Computed values

crystal, symmetry, case, theory, volume [Å^3/atom], observed
CdHg2S3, #44, -, DFT (r2SCAN), 25.8, -
Ti2CoPd2Si4, #164, +0.8% strain applied along the [11-20] axis, PET-OMAD-S (machine-learned potential), 15.3, -
Ca5VN5, #57, -, DFT (r2SCAN), 15.3, "volume 15.46 Å³/atom (295 K, diffraction)"
La2IrPt, #164, -, DFT (r2SCAN), 25.9, -
Ba4Pd, #139, -, r2SCAN+rVV10, 53.1, -
Hf2ZrSe4Te2, P3m1, at 1 GPa, rVV10, 26.9, -
Zr2Ti2GeSi, P4mm, +1% biaxial strain in the (001) plane, LAK, 18.7, -
YAu2Si2, #139, -, DFT (LDA), 17.7, -
Pd6ZnSi, #139, -, DFT (r2SCAN), 14.2, -
Ca2AuAl7, #99, -, DFT (r2SCAN), 20.4, -
Si2BP, #17, -, DFT (r2SCAN), 15.5, -
Ag4CuAu3P4, #121, -, hybrid DFT (HSE06), 17.6, -
C12H20AuN3Se, #2, -, r2SCAN+rVV10, 9.5, -
LaTa2Ge2, #139, -, DFT (PBEsol), 20.2, -
Rb2CaPbCl6, #14, -, r2SCAN+rVV10, 30.9, -
DyOsB2, #62, -, DFT (r2SCAN), 12.4, -
CuAl2SbSe2, #119, -, DFT (PBEsol), 23.9, -
Ti5TaC6, #12, -, DFT (r2SCAN), 10.3, -
Mn2B, #140, -1.5% strain applied along the [100] axis, BEEF-vdW, 8.7, unstrained Mn2B (I4/mcm): volume 9.29 Å³/atom (diffraction)
VSnGe, #151, -, PET-OMat-S (machine-learned potential), 17.3, -
La4Ag2O, #139, -, MACE-MPA-0 (machine-learned potential), 27.6, -
Zr2Ti3C5, #71, -, DFT (PBEsol), 11.1, -
Ir2PbGa2, #194, -, DFT (r2SCAN), 18.6, -
K3TeF, Pm-3m, -, r2SCAN+rVV10, 28.3, -